{"formula": "D019 Co3Pt", "sg": "P63/mmc", "case": "(0001) surface, 8.2 Å film", "xc": "HSEsol", "computed electronic band gap [eV]": 0.0}
{"formula": "Ba2CoSbO6", "sg": "I4/mmm", "xc": "HSE06", "computed electronic band gap [eV]": 2.8}
{"formula": "scheelite-type VScO4", "case": "-1% (001) biaxial strain", "xc": "SCAN+rVV10", "computed electronic band gap [eV]": 2.9, "measured": "unstrained VScO4 (I41/amd): optical gap = 3.49 eV (77 K, lowest band of the luminescence excitation spectrum)"}
{"formula": "CsHS", "sg": "P21/m", "xc": "r2SCAN", "computed electronic band gap [eV]": 3.7}
{"formula": "SrAg4Ge3", "sg": "P4/mmm", "case": "on the lattice of SrZn4Ge3", "xc": "r²SCAN+D3(BJ)", "computed electronic band gap [eV]": 0.0}
{"formula": "FeO", "sg": "P6_3/mmc, #194", "case": "↑↑↓ spin order", "xc": "LDA", "computed electronic band gap [eV]": 0.0}
{"formula": "LiTlN2O6", "sg": "C2/c, #15", "xc": "HSE06", "computed electronic band gap [eV]": 4.7}
{"formula": "C9H11NO6S", "sg": "P-1", "xc": "r²SCAN+rVV10", "computed electronic band gap [eV]": 2.4}
{"formula": "C26H32N2NiO2S4", "sg": "P-1, #2", "xc": "r²SCAN+rVV10", "computed electronic band gap [eV]": 1.8}
{"formula": "Ag16Be8SnSi7Te32", "sg": "I-4", "xc": "HSEsol", "computed electronic band gap [eV]": 1.5}
{"formula": "Zr2Mg", "sg": "C2/m, #12", "case": "(10-11) surface plane, 13.7 Å thick", "xc": "MGGAC", "computed electronic band gap [eV]": 0.0}
{"formula": "CsCl-type TlI", "sg": "Pm-3m", "xc": "BEEF-vdW", "computed electronic band gap [eV]": 2.1, "measured": "TlI (Cmcm): band gap = 2.8 eV"}
{"formula": "Zr4Ge3Si", "sg": "Pm", "xc": "HSE06", "computed electronic band gap [eV]": 0.0}
{"formula": "VCu3O4", "sg": "I-42m, #121", "xc": "HSE06", "computed electronic band gap [eV]": 1.8, "measured": "optical gap = 1.17 eV (roughly, at an unstated temperature, by diffuse reflectance, on a powder)"}
{"formula": "Zr5TlB8Bi", "sg": "P3m1, #156", "xc": "r²SCAN+rVV10", "computed electronic band gap [eV]": 0.0}
{"formula": "PaMnRbO5", "sg": "Cc, #9", "xc": "HSE06", "computed electronic band gap [eV]": 2.2}
{"formula": "CsPu2Br5", "sg": "Immm", "xc": "HSE06", "computed electronic band gap [eV]": 1.1}
{"formula": "NbScO4", "sg": "C2/m, #12", "xc": "HSE06", "computed electronic band gap [eV]": 4.8, "measured": "NbScO4 (monoclinic wolframite-type, P2/c): band gap = 4.8 eV (powder, UV-vis diffuse reflectance)"}
{"formula": "HgEuBr2", "sg": "R-3m, #166", "xc": "HSE06", "computed electronic band gap [eV]": 3.1}
{"formula": "Ba4AsTe3", "sg": "Pm-3m", "xc": "PBEsol", "computed electronic band gap [eV]": 0.0}
{"formula": "Ca4Ba3", "sg": "I4/mmm, #139", "xc": "BEEF-vdW", "computed electronic band gap [eV]": 0.0}
{"formula": "Eu3O5H4", "sg": "P-3m1, #164", "xc": "HSE06", "computed electronic band gap [eV]": 1.2}
{"formula": "TcK2Cl6", "sg": "Fm-3m, #225", "xc": "GW (G0W0 from r²SCAN)", "computed electronic band gap [eV]": 3.5}
{"formula": "MnSn2Cl6", "sg": "P42/mnm", "xc": "HSE06", "computed electronic band gap [eV]": 3.5}